HSE06 gives a S antisite on the Sb site in chalcostibite CuSbS$_{2}$ a (+/0) level relative to the valence band maximum of 0.17 eV, a (+/0) level's depth below the conduction band minimum of 1.44 eV, a (0/-) level relative to the valence band maximum of 0.44 eV and a (0/-) level's depth below the conduction band minimum of 1.18 eV.
r2SCAN with HSE06 band edges predicts that a N dopant on an O site in double perovskite Sr$_{2}$YTaO$_{6}$ (crystallographic site 4e at (0.35, 0.23, 0.04), synthesis conditions most favoring the defect) (remark: further charges may be stable) has an E$_{f}$(q = +3, E$_{F}$ = E$_{VBM}$) of -2.71 eV, an E$_{f}$(q = +2, E$_{F}$ = E$_{VBM}$) of -1.60 eV, an E$_{f}$(q = 0, E$_{F}$ = E$_{VBM}$) of 2.09 eV and an E$_{f}$(q = -1, E$_{F}$ = E$_{VBM}$) of 4.30 eV.
r²SCAN gives CsGa7 (R-3m) a volume per atom of 23.0 Å^3/atom. Measurements on it find a volume of 22.97 Å³/atom (diffraction).
r2SCAN+rVV10 and HSE06 predicts that C$_{22}$H$_{12}$MnO$_{8}$ (P$\bar{1}$, No. 2) has a static dielectric constant ε$_{0}$ of 4.5.
r²SCAN predicts that strontium zinc fluoride (SrZnF$_{5}$) (C2/c, No. 15) has an average Bader charge of Sr of 1.75 e, an average Bader charge of Zn of 1.76 e and an average Bader charge of F of -0.70 e.
r²SCAN gives a neutral Nd vacancy defect in neodymium osmium antimonide (NdOs$_{4}$Sb$_{12}$) (Im$\bar{3}$, No. 204) (at the Nd-rich extreme) a formation energy without structural relaxation of 4.19 eV and a change in the non-4f part of the net moment of 0.0 Bohr magnetons.
r2SCAN with HSE06 band edges gives a Br self-interstitial in K$_{3}$B$_{6}$O$_{10}$Br (R3m, No. 160) a zero-phonon line for electron capture in charge state 0 of 3.69 eV, a lattice relaxation energy for electron capture by the 0 charge state of 1.62 eV, a mean phonon energy of the q → q − 1 electron-capture transition with q = 0 of 46 meV, a HR factor S, lower limit (e⁻ capture, charge state 0) of 34.9, a classical energy barrier to non-radiative electron capture by the defect in charge state 0 of 0.66 eV and a luminescence peak if a centre of charge 0 captures an electron radiatively of 2.07 eV.
r²SCAN gives intermetallic Sr$_{5}$Mg$_{4}$Ga (P4/mmm, No. 123) an incompressibility of 23 GPa.
r²SCAN gives intermetallic BaPdZn$_{6}$ (P4/mmm, No. 123) an interband ε$_{2}$ at 0.5 eV of 93, an interband ε$_{2}$ at 0.75 eV of 53, an interband ε$_{2}$ at 1 eV of 39, an interband ε$_{2}$ at 1.25 eV of 35, an interband ε$_{2}$ at 1.5 eV of 36 and an interband ε$_{2}$ at 2 eV of 15.
r²SCAN predicts that intermetallic Co$_{2}$RuIr$_{2}$ (P$\bar{3}$m1, No. 164) has a N(E$_{F}$) of 0.83 per eV per atom.
r2SCAN with HSE06 band edges predicts that a Mg vacancy defect in columbite-type MgV$_{2}$O$_{6}$ (at the chemical potential limit most favorable to the defect) has a midgap formation energy of 2.13 eV.
HSE06+D3 predicts that C2H6Se6 (P21/c) (-1% uniaxial strain along [010]) has a length of lattice vector a of 9.391 Å, a cell length b of 4.292 Å, a unit-cell parameter c of 15.43 Å, a ρ$_{calc}$ of 2.907 g cm⁻³, a mean nearest-neighbour distance of 1.517 Å and a minimum first-shell distance around C of 1.462 Å.
r2SCAN+rVV10 predicts that intermetallic RuPtGa$_{2}$ (P4/mmm, No. 123) has a calculated bandgap energy of 0.00 eV.
r²SCAN gives intermetallic Ca$_{3}$Pd$_{2}$Zn (Pnma, No. 62) a plasma frequency ω$_{p}$ of 2.94 eV, an rms electron group velocity at E$_{F}$ of 4.25 ×10⁵ m/s, a product of resistivity and mean free path of 25.9 ×10⁻¹⁶ Ω m², a lowest plasma frequency ω$_{p}$ of 2.51 eV, a Drude plasma energy (maximum over directions) of 3.33 eV and a resistivity scaling figure of merit ρλ for the best axis of 21.2 ×10⁻¹⁶ Ω m².
PET-OMAD-S (machine-learned potential) predicts that α-cristobalite GeO2 (P41212) (+1.2% shear strain between [100] and [001]) has a strain energy of 0.289 meV/atom and a shear stress of 0.522 GPa.
r²SCAN predicts that Ni5InTe (P4/mmm) has a real dielectric function ε$_{1}$(633 nm) of -11 and an ε$_{2}$ at 633 nm of 16.
HSEsol gives barium iridium phosphide (BaIrP) (P2$_{1}$3, No. 198) a DOS near E$_{F}$ (about ±0.4 eV) of 0.240 states/eV per atom.
r2SCAN+rVV10 gives C8H6BrN (P-1) an electric field gradient V$_{zz}$ at N of -7.69 ×10²¹ V/m², an EFG asymmetry parameter η at the N site of 0.18, a magnitude of the N quadrupole coupling constant of 3.80 MHz, a highest-frequency N NQR line of 3.03 MHz, an electric field gradient V$_{zz}$ at Br of 76.5 ×10²¹ V/m² and an EFG asymmetry parameter η at the Br site of 0.14.
r2SCAN+rVV10 predicts that OsHCl6 (P-1) has an effective mass of holes in a direction inclined at 9° to [10$\bar{1}$] of 1.5 m_0, a hole effective mass at 16° from the normal to the ac plane of 4.3 m_0 and an effective mass of holes in a direction inclined at 15° to [101] of 20 m_0.
r2SCAN+rVV10 with HSE06 band edges predicts that the cubic ZnS(111)A/hexagonal Si$_{3}$N$_{4}$(0001) interface has a valence band offset (ZnS relative to Si$_{3}$N$_{4}$) of -1.06 eV and a conduction band offset (ZnS relative to Si$_{3}$N$_{4}$) of -3.45 eV.
r2SCAN+rVV10 predicts that Na3PrY2Te6 (C2/m) (remark: 4f levels left out) has a calculated bandgap energy of 1.44 eV.
r²SCAN predicts that hafnium zirconium carbide (HfZrC$_{2}$) (P4/mmm, No. 123) has a √⟨v_F²⟩ of 6.45 10⁵ m/s.
rVV10 gives MgBiSbF12 (P1) (+1.5% biaxial strain in the (001) plane) a volume per atom of 13.9 Å^3/atom.
r²SCAN predicts that intermetallic ZrNiZn$_{5}$ (P4/mmm, No. 123) has an interband ε$_{2}$ at 3 eV of 13 and an interband ε$_{2}$ at 5 eV of 6.9.
r²SCAN gives LaB$_{2}$C$_{2}$(001) surface (P4/mbm, No. 127) (outermost layer La, subsurface B$_{2}$C$_{2}$ and, on the other side, outermost layer B$_{2}$C$_{2}$, subsurface La) a surface energy averaged over both terminations of 1.79 J/m^2 and an average tensile surface stress (τ$_{11}$ + τ$_{22}$)/2 of 1.2 N/m.
HSE06 predicts that GeSbTe$_{3}$ (R3m, No. 160) has a DOS near E$_{F}$ (about ±0.2 eV) of 0.415 states/eV per atom.
r2SCAN+rVV10 with HSE06 band edges gives a Sb dopant on a Te site in antifluorite K$_{2}$Te a zero-phonon line for hole capture in charge state -1 of 1.96 eV, a relaxation energy for hole capture in charge state -1 of 0.37 eV, a mean energy of the phonons coupled to hole capture by a centre of charge -1 of 16 meV, a lower bound to the Huang-Rhys S factor for hole capture at a centre in charge state -1 of 23.3, a classical barrier height E$_{b}$ for nonradiative h⁺ capture at q = -1 of 1.68 eV and a free-to-bound emission peak (radiative hole capture, initial q = -1) of 1.58 eV.
MACE-MPA-0 (machine-learned potential) predicts that InBi (I4/m) (remark: without LO-TO splitting) has an ω$_{max}$(Γ) of 88 cm^-1.
r²SCAN predicts that strontium gallium sulfide (SrGaS$_{3}$) (P$\bar{1}$, No. 2) has an energy above the convex hull of 81 meV/atom, an E$_{coh}$ per atom of 4.08 eV atom⁻¹ and a ρ$_{calc}$ of 3.51 g cm⁻³.
r²SCAN gives intermetallic La$_{2}$Co (C2/m, No. 12) a volume per atom of 28.6 Å^3/atom.
r2SCAN+rVV10 gives Sc$_{4}$Bi$_{2}$SbTe (P2/m, No. 10) a N(E$_{F}$) of 0.31 per eV per atom.
HSE06 gives lithium magnesium titanium fluoride (LiMgTiF$_{6}$) (P312, No. 149) a calculated bandgap energy of 3.30 eV.